As measured, Os (P63/mmc) has a bulk modulus of 405 GPa (300 K, resonant ultrasound spectroscopy and pulse-echo). Calculations on Os (P63/mmc) with r²SCAN0 yield a compression modulus of 480 GPa.
Calculations on SrRh$_{12}$Si$_{6}$ (R-3m, rhombohedral) with r²SCAN yield a compression modulus of 169 GPa.
With r²SCAN, we obtain for BaBe$_{2}$(BO$_{3}$)$_{2}$ (Fddd, orthorhombic) a compression modulus of 95 GPa.
Calculations on Rh9Ir2Zn (P4/mmm) with r²SCAN yield a compression modulus of 277 GPa.